Experimental results

[experimental] CeOs4Sb12 (Im-3, Z = 2, X-ray diffraction): unit cell volume = 805 Å³
[experimental] BaS (Fm-3m, Z = 4, powder, XRD): unit cell volume = 260 Å³